{"formula": "Fe-Co compound FeCo3", "sg": "P-3m1, trigonal", "xc": "GGA-PBEsol", "remark": "without LO-TO splitting", "top zone-centre optical mode [cm^-1]": 326}
{"formula": "C16H6F4N2O2", "sg": "P21/c, monoclinic", "case": "P = 4 GPa", "xc": "r²SCAN+D3(BJ)", "remark": "without LO-TO splitting", "top zone-centre optical mode [cm^-1]": 3414}
{"formula": "Al4BiAsSb2", "sg": "R3m", "xc": "GGA-PBEsol", "remark": "without LO-TO splitting", "top zone-centre optical mode [cm^-1]": 348}
{"formula": "CdZnIn4O8 (cadmium zinc indium oxide)", "sg": "R3m, rhombohedral", "xc": "HSE", "remark": "without LO-TO splitting", "top zone-centre optical mode [cm^-1]": 644}
{"formula": "CdPb4S3Se2", "sg": "I4/mmm, tetragonal", "xc": "GGA-PBEsol", "remark": "without LO-TO splitting", "top zone-centre optical mode [cm^-1]": 277}
{"formula": "W3Mo3Al2C4 (tungsten molybdenum aluminum carbide)", "sg": "P-3m1, trigonal", "xc": "PET-OMat-S (machine-learned potential)", "remark": "without LO-TO splitting", "top zone-centre optical mode [cm^-1]": 637}
{"formula": "fluorite TiO2", "sg": "Fm-3m", "experiment": "TiO2 (rutile, P42/mnm): highest zone-centre phonon = 826 cm⁻¹ (Raman)", "xc": "r²SCAN", "remark": "without LO-TO splitting", "top zone-centre optical mode [cm^-1]": 595}
{"formula": "Sr2Ti3O8 (strontium titanium oxide)", "sg": "Cmmm, orthorhombic", "xc": "r²SCANh", "remark": "without LO-TO splitting", "top zone-centre optical mode [cm^-1]": 784}
{"formula": "SrCuP2O7", "sg": "P21/c, monoclinic", "xc": "r²SCAN", "remark": "without LO-TO splitting", "top zone-centre optical mode [cm^-1]": 1193}
{"formula": "Zn2STe", "sg": "P-4m2", "xc": "GGA-PBEsol", "remark": "without LO-TO splitting", "top zone-centre optical mode [cm^-1]": 264}
{"formula": "MoO2(NO3)2", "sg": "P21/c, monoclinic", "xc": "r²SCAN+rVV10", "remark": "without LO-TO splitting", "top zone-centre optical mode [cm^-1]": 1700}
{"formula": "RuAlO4", "sg": "P21/c", "xc": "CHGNet 0.3.0 (machine-learned potential)", "remark": "without LO-TO splitting", "top zone-centre optical mode [cm^-1]": 644}
{"formula": "TlAs2O6", "sg": "P-31m, trigonal", "xc": "r²SCAN", "remark": "without LO-TO splitting", "top zone-centre optical mode [cm^-1]": 745}
{"formula": "SrP3 (strontium phosphide)", "sg": "C2/m, monoclinic", "xc": "r²SCAN", "remark": "without LO-TO splitting", "top zone-centre optical mode [cm^-1]": 442}
{"formula": "ZnSnSbP", "sg": "I212121, orthorhombic", "xc": "r²SCAN+rVV10", "remark": "without LO-TO splitting", "top zone-centre optical mode [cm^-1]": 308}
{"formula": "BaCu2SnS4 (barium copper tin sulfide)", "sg": "P3121, trigonal", "xc": "r²SCAN", "remark": "without LO-TO splitting", "top zone-centre optical mode [cm^-1]": 358}